Calculated properties

When B1 cadmium oxide is calculated with B3LYP, the static ε<sub>r</sub> is 21.2. When it is measured, the static permittivity is 21.9.

When the Ti-Ir-Al compound Ti<sub>2</sub>Ir<sub>3</sub>Al<sub>2</sub> (space group No. 166) is calculated with r²SCAN, the average volume per atom is 15.6 Å3/atom.

We ran r²SCAN on the Ti-Nb-Rh compound Ti<sub>6</sub>NbRh<sub>5</sub> (space group No. 71) and found that its width of the energy range where the principal components of Re ε differ in sign is 0.00 eV and its average imaginary part of the interband relative permittivity (800–2500 nm) is 48.

When CuUO4 (space group P21/c) is calculated with r²SCAN, the mean on-site force constant Φ<sub>ii</sub> of Cu is 200 N/m, the mean on-site force constant Φ<sub>ii</sub> of U is 605 N/m and the mean on-site force constant Φ<sub>ii</sub> of O is 175 N/m.

We ran r²SCAN+rVV10 on Ba<sub>6</sub>Ni<sub>2</sub>SiO<sub>7</sub> (space group No. 1) (large pair separation) (remark: doubtful: it includes the strain energy of another functional's geometry) and found that its E<sub>int</sub> of the pair (< 0 for attraction) is -3.189 eV.

When Lu<sub>2</sub>Te<sub>4</sub>O<sub>11</sub> (space group No. 15) is calculated with r²SCAN, the mean atoms-in-molecules (AIM) charge on Lu is 2.30 e, the mean atoms-in-molecules (AIM) charge on Te is 2.36 e and the mean atoms-in-molecules (AIM) charge on O is -1.28 e.

When P substituting for S (P<sub>S</sub>) in scandium(III) sulfide (space group No. 70) (Wyck. 32h, x/a = 0.12, y/b = 0.37, z/c = 0.21) is calculated with r²SCAN with HSE06 band edges (remark: further charges may be stable), the number of unpaired electrons (q = +3) is 0.00, the number of unpaired electrons (q = 0) is 1 and the number of unpaired electrons (q = -1) is 0.00.

When Co4B2S6O25 (space group P-1) is calculated with r²SCAN+U, the effective density of states at the valence band edge at 300 K is 6.9e+20 cm^-3, the ΔE to next VB (same spin) is 0.09 eV and the energy separation between the spin-up and spin-down valence-band maxima is 0.07 eV.

When GePb<sub>5</sub>C<sub>2</sub> (space group No. 156) is calculated with TM, the average volume per atom is 25.3 Å3/atom.

We ran r²SCAN on SnHfSiGeO7 (space group P1) (-3.6% uniaxial strain along [001]) and found that its average volume per atom is 12.9 Å3/atom.

We ran r²SCAN on the (10-10) surface of chromium palladium arsenide (CrPdAs) (space group No. 189) (22.4-Å-thick slab) and found that its work function φ is 4.67 eV.

When cesium uranium bromide (CsUBr<sub>5</sub>) (space group No. 15) is calculated with r²SCAN+U, the Cs-site V<sub>zz</sub> is -2.78 ×10²¹ V/m², the Cs-site field-gradient asymmetry parameter is 0.54, the magnitude of the Cs quadrupole coupling constant is 0.230 MHz and the position of the highest-frequency peak in the cesium NQR spectrum is 0.048 MHz.

We ran r²SCAN with HSE06 band edges on the YC<sub>2</sub>/Ge (111) interface (remark: this method failed its lab check) and found that its Schottky barrier Φ<sub>n</sub> is 0.43 eV and its Schottky barrier Φ<sub>p</sub> is 0.22 eV.

When Ni<sub>2</sub>V<sub>3</sub>W(PO<sub>4</sub>)<sub>6</sub> (space group No. 1) is calculated with HSE06, the size of the largest magnetic moment inside any nickel atomic sphere is 1.78 μB, the size of the largest magnetic moment inside any vanadium atomic sphere is 1.52 μB and the size of the largest magnetic moment inside any tungsten atomic sphere is 0.43 μB.

When O substituting for P (O<sub>P</sub>) in chalcopyrite BeSnP<sub>2</sub> is calculated with r²SCAN with HSE06 band edges (remark: further charges may be stable), the ε(+/-) − E<sub>v</sub> is 0.61 eV and the E<sub>c</sub> − ε(+/-) is 1.03 eV.

When p-type carriers in 9R perovskite barium metasilicate is calculated with HSE06 with spin–orbit coupling, the S (900 K, doping 1e+18 cm⁻³) is 740 uV/K, the S (900 K, doping 1e+19 cm⁻³) is 542 uV/K, the S (900 K, doping 1e+20 cm⁻³) is 346 uV/K and the S (900 K, doping 1e+21 cm⁻³) is 165 uV/K.